{"formula": "NaEuTi2O6", "sg": "R3", "xc": "r2SCAN", "magnetic moment per atom [μB/atom]": 0.60}
{"formula": "wurtzite GaN", "sg": "P63mc", "xc": "r2SCAN+rVV10", "remark": "without LO-TO splitting", "highest phonon wavenumber at q = 0 (without LO–TO splitting) [cm^-1]": 701, "measured": "highest zone-centre phonon = 692 cm⁻¹ (300 K, inelastic x-ray scattering)"}
{"formula": "Zr5Pt3B", "sg": "P63/mcm", "xc": "r2SCAN", "crystallographic density Dx [g/cm^3]": 10.74, "decomposition energy (negative if stable) [meV atom⁻¹]": 66, "cohesive energy [eV per atom]": 6.67, "N(EF) [per eV per atom]": 0.84}
{"formula": "tetragonal K2CdGe2F12", "sg": "P-4, tetragonal", "case": "gap: G0W0", "xc": "the Bethe-Salpeter equation (on r2SCAN's bands, from G0W0's gap)", "computed first bright exciton energy (based on the G0W0 gap) [eV]": 8.14}